Simulation summary

| crystal | symmetry | case | method | volume per atom [Å3/atom] | experiment |
|---|---|---|---|---|---|
| tetragonal Ir4YLa2Ge3 | No. 115 | - | r²SCAN | 19.9 | - |
| Ag2CuPO4 | P1 | -0.8% uniaxial strain along [001] | BEEF-vdW | 13.8 | - |
| tetragonal Ru3Ta2Sc | No. 123 | - | r²SCAN | 15.9 | - |
| CdHgS2 | P3m1 | 3 + 3 superlattice | r²SCAN | 25.7 | - |
| orthorhombic Cr2O5P | No. 62 | - | r²SCAN+U | 10.9 | - |
| Rb2ZrClBr5 | I4mm | - | HSE | 35.4 | - |
| cubic GaY | No. 221 | - | r²SCAN | 22.7 | GaY (Cmcm): volume 23.79 Å³/atom (diffraction) |
| hexagonal Ga3PdAgRhY3 | No. 174 | uniaxial strain ε = -0.75% along [11-20] | r²SCAN+D3(BJ) | 19.5 | - |